ZnTiTeO6 (P312, No. 149), pH: 7 | a Pourbaix diagram (r2SCAN, with tabulated energies of ions and oxides) | ΔG_pbx (pH 7, 1.23 V): 0.05 eV/atom | proportion of atoms other than O and H forming aqueous or gaseous species at 1.23 V and pH 7: 22 % | Pilling–Bedworth ratio for the O-containing solids formed at pH 7 and 1.23 V: 0.7